delafossite AgInO2 in R-3m, +1.5% biaxial strain in the (0001) plane by PBEsol => shear modulus (Hill average) 31.38 GPa, Young's modulus (Hill average) 86.33 GPa, elastic constant C11 160.2 GPa, elastic constant C12 65.66 GPa, elastic constant C13 85.16 GPa
rock-salt SrO in Fm-3m, at 6 GPa by PET-OMAD-S (machine-learned potential) => shear modulus (Hill average) 63.50 GPa, Young's modulus (Hill average) 162.2 GPa, elastic constant C11 240.2 GPa, elastic constant C12 62.21 GPa, elastic constant C44 50.51 GPa, Poisson's ratio (Hill average) 0.278; vs measured: SrO (Fm-3m) at ambient pressure: shear modulus = 58.7 GPa, C11 = 168.2 GPa (single crystal, 240 K), C12 = 45 GPa, Poisson's ratio = 0.21; SrO (cubic, Fm-3m) at ambient pressure: Young's modulus = 143 GPa (293 K, polycrystal average from single-crystal data); SrO (rock salt, Fm-3m) at ambient pressure: C44 = 59 GPa (single crystal)
AlB2-type MgB2 in P6/mmm by PET-OMAD-S (machine-learned potential) => shear modulus (Hill average) 121.8 GPa, Young's modulus (Hill average) 288.7 GPa, elastic constant C11 442.8 GPa, elastic constant C12 77.43 GPa, elastic constant C13 16.31 GPa, elastic constant C33 305.4 GPa; vs measured: shear modulus = 115.3 GPa (ceramic, resonant ultrasound spectroscopy), Young's modulus = 273.5 GPa (ceramic, resonant ultrasound spectroscopy)
wurtzite MgSe in P63mc by PBEsol => shear modulus (Hill average) 14.50 GPa, Young's modulus (Hill average) 39.51 GPa, elastic constant C11 69.18 GPa, elastic constant C12 41.23 GPa, elastic constant C13 35.73 GPa
InN in #216 by PBEsol => shear modulus (Hill average) 52.84 GPa, Young's modulus (Hill average) 140.2 GPa, elastic constant C11 172.4 GPa, elastic constant C12 116.3 GPa, elastic constant C44 80.63 GPa, highest zone-centre vibration of the computed cell 560.6 cm⁻¹
AlB2-type B2Sc, at 20 GPa by PET-OMAD-S (machine-learned potential) => shear modulus (Hill average) 230.5 GPa, Young's modulus (Hill average) 532.6 GPa, elastic constant C11 604.2 GPa, elastic constant C12 95.78 GPa, elastic constant C13 120.4 GPa, elastic constant C33 451.2 GPa; vs measured: B2Sc (P6/mmm) at ambient pressure: Young's modulus = 480 GPa (experiment quoted from Levchenko et al.)
LiPt in #187 by PET-OMAD-S (machine-learned potential) => shear modulus (Hill average) 63.81 GPa, Young's modulus (Hill average) 164.3 GPa, elastic constant C11 313.4 GPa, elastic constant C12 124.1 GPa, elastic constant C13 45.38 GPa, elastic constant C33 177.9 GPa
MoNNb in #156 by PET-OMat-S (machine-learned potential) => shear modulus (Hill average) 79.86 GPa, Young's modulus (Hill average) 214.1 GPa, elastic constant C11 350.2 GPa, elastic constant C12 124.6 GPa, elastic constant C13 170.7 GPa, elastic constant C33 394.4 GPa
wurtzite BN by PBEsol => shear modulus (Hill average) 389.5 GPa, Young's modulus (Hill average) 875.0 GPa, elastic constant C11 951.1 GPa, elastic constant C12 139.9 GPa, elastic constant C13 62.18 GPa; vs measured: BN (cubic, F-43m): shear modulus = 409 GPa; BN (phase not stated): Young's modulus = 83 GPa (ceramic, hot-pressed, 5% porosity)
CSi5 in #119 by PET-OMAD-S (machine-learned potential) => shear modulus (Hill average) 62.50 GPa, Young's modulus (Hill average) 158.2 GPa, elastic constant C11 194.9 GPa, elastic constant C12 53.50 GPa, elastic constant C13 82.85 GPa, elastic constant C33 187.2 GPa
Ga2AlAs3 in P3m1, on the lattice of In2AlAs3 by PET-OMat-S (machine-learned potential) => shear modulus (Hill average) 33.17 GPa, Young's modulus (Hill average) 71.43 GPa, elastic constant C11 75.92 GPa, elastic constant C12 6.56 GPa, elastic constant C13 2.46 GPa, elastic constant C33 78.35 GPa
AlCuTi2 in #123 by MACE-MPA-0 (machine-learned potential) => shear modulus (Hill average) 52.56 GPa, Young's modulus (Hill average) 138.1 GPa, elastic constant C11 174.2 GPa, elastic constant C12 92.83 GPa, elastic constant C13 106.2 GPa, elastic constant C33 155.7 GPa
ClHK2 in #123 by LDA => shear modulus (Hill average) 11.77 GPa, Young's modulus (Hill average) 29.84 GPa, highest zone-centre vibration of the computed cell 491.3 cm⁻¹, energy of mixing from KCl and KH in the Fm-3m structure 36.09 meV/atom, Poisson's ratio (Hill average) 0.268, longitudinal speed of sound in a polycrystal 4.491 km/s
wurtzite SeZn in #186 by PBE => shear modulus (Hill average) 26.53 GPa, Young's modulus (Hill average) 68.84 GPa, elastic constant C11 94.53 GPa, elastic constant C12 42.71 GPa, elastic constant C13 31.27 GPa; vs measured: SeZn (F-43m): shear modulus = 28.5 GPa (polycrystal), Young's modulus = 70.3 GPa (polycrystal, CVD material)
ordered Ga0.5Al0.5Sb in #115 by PBEsol => shear modulus (Hill average) 30.19 GPa, Young's modulus (Hill average) 76.11 GPa, elastic constant C11 98.59 GPa, elastic constant C12 21.32 GPa, elastic constant C13 38.79 GPa
In4SbAs3 in P-43m by PBEsol (remark: doubtful) => shear modulus (Hill average) 16.51 GPa, Young's modulus (Hill average) 44.75 GPa, elastic constant C11 67.93 GPa, elastic constant C12 43.19 GPa, elastic constant C44 20.04 GPa, Poisson's ratio (Hill average) 0.355